We ran r2SCAN+rVV10 on Au3InTiTe4 [P-43m] (remark: elastically unstable) and found that its C11 is 55.2 GPa, its C12 is 36.9 GPa and its C44 is -6.3 GPa.

When La3Zn2Ga4 [C2/m] is calculated with r²SCAN, the C44 is 46.2 GPa, the C55 is 5.2 GPa, the C66 is 53.6 GPa, the C15 is -17.6 GPa, the C25 is 15.5 GPa and the C35 is -15.7 GPa.

When RbYSTe [R3m] (using the CsYSTe cell parameters) is calculated with HISS, the calculated minimum direct energy gap is 2.784 eV.

When a (110) slab of Mg5PdCu4 [P4/mmm] (d_slab = 8.8 Å) is calculated with r2SCAN+SOC, the electronic DOS in a window of about ±0.2 eV centered on the Fermi energy is 0.369 states/eV per atom.

Experimentally, PbTiO3 (P4mm) has a density of 7.72 g/cm³ (ceramic). Experimentally, PbTiO3 (P4mm) has a formation enthalpy of -1191 kJ/mol (single crystal, 298 K, Knudsen effusion mass spectrometry with DSC heat capacities). When PbTiO3 [R-3c] is calculated with r²SCAN, the E_hull is 29 meV atom⁻¹, the atomisation energy per atom is 5.72 eV per atom, the mass per unit volume is 8.26 g/cm3 and the formation enthalpy with spin-orbit coupling is -2.445 eV per atom.

When BaMnZnP [P4/nmm] is calculated with r2SCAN + spin-orbit coupling, the magnetocrystalline anisotropy K is 0.22 MJ/m³ and the E_MAE is 0.13 meV per magnetic atom.

We ran r2SCAN+rVV10 on La6SnP2Se3 [C2/m] and found that its unscreened free-electron (Drude) plasma energy is 3.25 eV, its unscreened plasma energy (minimum over polarisation directions) is 3.03 eV, its first (lowest) plasmon energy is 12.12 eV, its solar absorptance at zero transmittance is 66 %, its visible light transmission (VLT) through a 10 nm film is 59 % and its bandwidth of hyperbolic dispersion is 0.00 eV.

We ran r²SCAN on LiCo2Ge [Fm-3m] and found that its avg. Bader charge (Li) is 0.82 e, its avg. Bader charge (Co) is -0.29 e and its avg. Bader charge (Ge) is -0.25 e.

When CrB-type NbB (biaxially strained by +3% in the (010) plane) is calculated with PBEsol+DMFT, the largest long-lived d-shell local moment in the paramagnetic state is 0.057 μ_B, the maximum instantaneous local moment of a d shell is 1.685 μ_B and the effective mass enhancement is 1.072.

When YCo2Ga3 [P6/mmm] is calculated with r²SCAN, the electric field gradient V_zz at Ga is -10.3 ×10²¹ V/m², the EFG asymmetry (Ga) is 0.47, the absolute value of the nuclear quadrupole coupling constant of gallium is 42.6 MHz and the highest-frequency Ga NQR line is 22.1 MHz.

We ran r²SCAN on Ti2Au [I4/mmm] and found that its V/N is 17.0 A^3/atom.

When the point defect Li_Na (site 2 of 2) in KNa2BiBr6 [R3] (1-in-6 replacement) is calculated with r2SCAN+D4, the ΔE_sub is 0.23 eV.

When Ga5P3Se2S [Pmm2] (for T = 300 K) is calculated with r²SCAN, the κ_L along a is 25 W/(m·K), the phonon thermal conductivity along b is 11 W/(m·K) and the lattice thermal conductivity along [001] is 14 W/(m·K).

When amorphous Si0.9Y0.1O1.67N0.19 on 3C-SiC is calculated with r2SCAN with hybrid band edges (remark: a learned potential made the glass; this method failed its lab check), the conduction band discontinuity ΔE_c (positive if higher in Si0.9Y0.1O1.67N0.19) is 3.096 eV and the valence band discontinuity ΔE_v (positive if higher in 3C-SiC) is 2.561 eV.

We ran r2SCAN+D3(BJ) on Hf2Se4BrCl3 [P1] and found that its V/N is 25.7 A^3/atom.

We ran r²SCAN on TaNbIn [I4mm] and found that its formation enthalpy is 0.01 eV per atom.

We ran r2SCAN+U on NiP4O11 [P-1] and found that its E_hull is 6 meV atom⁻¹ and its mass per unit volume is 3.04 g/cm3.

When a (321) slab of Co2B [I4/mcm] is calculated with r²SCAN, the γ_surf is 2.79 J/m2.

We ran HSE on a (100) slab of Ti2Ni2Ga [P4/mbm] (d_slab = 10.0 Å) and found that its work function φ is 3.73 eV.

When Ag2ScCl7 [C2/m] is calculated with r2SCAN+rVV10, the mass per unit volume is 3.44 g/cm3, the formation energy with respect to competing phases is 13 meV atom⁻¹ and the atomisation energy per atom is 3.31 eV per atom.

Experiment gives CuO (C2/c) a formation enthalpy of -157.3 kJ/mol (monoclinic). We ran HSEsol on tenorite (CuO) and found that its formation enthalpy is -0.74 eV per atom.

When LaMgH5 [Cmcm] is calculated with r²SCAN, the formation enthalpy is -0.48 eV per atom.

When Th2Ru6C5 [P4/mbm] is calculated with r²SCAN, the distance between nearest carbon atoms is 1.43 Å, the first-neighbor distance r(Ru–C) is 2.03 Å and the first-neighbor distance r(Th–C) is 2.68 Å.

We ran r2SCAN+rVV10 on the 2D heterostructure PdSe2/MoSSe and found that its E_bind is 16.1 meV/Å^2, its vertical distance between the layers is 3.37 Å and its interface dipole Δ is 0.0322 eV.

We ran r²SCAN on Sr3Pd2Pt7 [R-3m] and found that its shear modulus is 60.0 GPa, its modulus of elasticity is 158 GPa, its Poisson's ratio σ is 0.32, its mass per unit volume is 13.3 g/cm3, its bulk modulus B is 143 GPa and its universal anisotropy index A^U is 0.16.

When Ni9O10 [P-1] is calculated with r2SCAN+U, the total magnetic moment per atom is 0.00 μ_B/atom.

We ran r²SCAN on CuMg2InSe4 [Cm] and found that its formation energy E_f of the most favorable swap defect between two different elements is 0.10 eV.

In the lab, SbSI (Pnma) shows a smallest direct gap of 1.88 eV (paraelectric, along c, 298 K, E parallel to c, absorption edge). When paraelectric SbSI [Pnma] (geometry from r2SCAN plus rVV10 nonlocal correlation) is calculated with QSGW with the vertex, the calculated direct band gap is 2.66 eV.

When TeOF2 [P21] is calculated with r²SCAN, the powder SHG coefficient is 1.21 pm/V, the d_max for E(2ω) ∥ E(ω) is 2.07 pm/V and the Miller's ratio is 0.131 pm/V.

We ran r2SCAN+rVV10 on TaSe3 [P21/m] and found that its N(E_F) including spin-orbit coupling is 0.16 per eV per atom.

Experiment gives Ti2Ni (Fd-3m) a formation enthalpy of -75.9 kJ/mol, or -0.2622 eV/atom (solution calorimetry in liquid Al). When Ti2Ni [Fd-3m] is calculated with r²SCAN, the formation enthalpy is -0.28 eV per atom.

When YRhSi [P4/nmm] is calculated with r²SCAN, the mean imaginary dielectric constant ε₂ due to interband transitions at wavelengths of 800 to 2500 nm is 30.